DFT results

formula & symmetry & case & theory & remark & result & measured \\
\hline
Bi$_2$Ta$_3$V$_3$S$_{12}$ & Amm2, no. 38 & - & DFT-HSE06 & - & calculated band gap 0.2 eV & - \\
CaPdPtGe$_2$ & I-4m2, no. 119 & - & DFT-r2SCAN & - & volume 19 Å³/atom & - \\
quicklime & - & - & OFR2 & - & formation energy -3.0 eV/atom & formation enthalpy = -635.1 kJ/mol (cubic, 298 K) \\
Pt (001)/rutile-structured SnO$_2$ (101) interface & - & - & r²SCAN+rVV10 with HSE06 band edges & - & electron barrier 0.35 eV & - \\
Mg$_{15}$V & P-6m2, no. 187 & - & DFT-r2SCAN & metallic, and in good metals electrons carry most of the heat & bulk over shear modulus 1.54; longitudinal sound speed 6.35 km/s; transverse sound speed 3.75 km/s; mean sound speed 4.15 km/s; Debye temperature 441 K; minimum lattice thermal conductivity 0.98 W/(m K) & - \\
ordered Hg$_{0.5}$Zn$_{0.5}$Te$_{0.5}$Se$_{0.5}$ & R3m, no. 160 & (01-15) surface & r²SCAN+rVV10 & - & surface energy 0.5 J/m2 & - \\
bismuthinite (bismuth(III) sulfide) & - & - & HSE06+D3(BJ) & - & formation energy -0.5 eV/atom & formation enthalpy = -143.1 kJ/mol (298 K, tabulated standard enthalpy of formation) \\
rhombohedral gadolinium oxyfluoride & - & - & DFT-r2SCAN & - & isochoric specific heat at 298 K 0.329 J/(g K) & - \\
zircon gadolinium vanadate & - & - & DFT-HSE06 & - & volume 14 Å³/atom & volume = 13.63 Å³/atom (diffraction) \\
YAc2MoO6 & P21/c & - & DFT-HSE06 & - & sizes of the largest moments within atomic spheres (Mo) 1.72 μB & - \\
TiNb$_2$Mo$_5$ & I4/mmm, no. 139 & - & DFT-r2SCAN & metallic, and in good metals electrons carry most of the heat & electronic thermal conductivity by Wiedemann Franz at 300 K 110 W/(m K); bulk over shear modulus 3.08; longitudinal sound speed 5.97 km/s; transverse sound speed 2.84 km/s; mean sound speed 3.20 km/s; Debye temperature 377 K; minimum lattice thermal conductivity 1.0 W/(m K) & - \\
In$_5$P$_2$AsBi$_2$ & R3m, no. 160 & same cell size and shape as In$_5$P$_2$AsSb$_2$ & MACE-MPA-0 (machine-learned potential) & without LO-TO splitting & highest zone-center phonon frequency 320 cm-1 & - \\
Y6OsI10 & P-1, No. 2 & - & r²SCAN+rVV10 & - & electron density of states mass 6.9 m_e; effective density of conduction states at 300 K 4.5e+20 per cm³; distance to the next conduction band 0.62 eV; hole mass 2.1 m_e; hole density of states mass 3.8 m_e; effective density of valence states at 300 K 1.9e+20 per cm³ & - \\
Cu$_2$HfGa & Fm-3m, no. 225 & - & DFT-r2SCAN & - & volume 14 Å³/atom & - \\
Cu2HgSiS4 & Pmn21 & - & HSE06 + spin-orbit coupling & - & undoped Seebeck coefficient (a, 900 K) -580 μV/K; undoped Seebeck coefficient (b, 900 K) -637 μV/K; undoped Seebeck coefficient (c, 900 K) -660 μV/K & - \\
BaLaZn$_{10}$ & Pmmm, no. 47 & - & DFT-r2SCAN & - & resistivity times mean free path along worst axis 22.9 ×10⁻¹⁶ Ω m² & - \\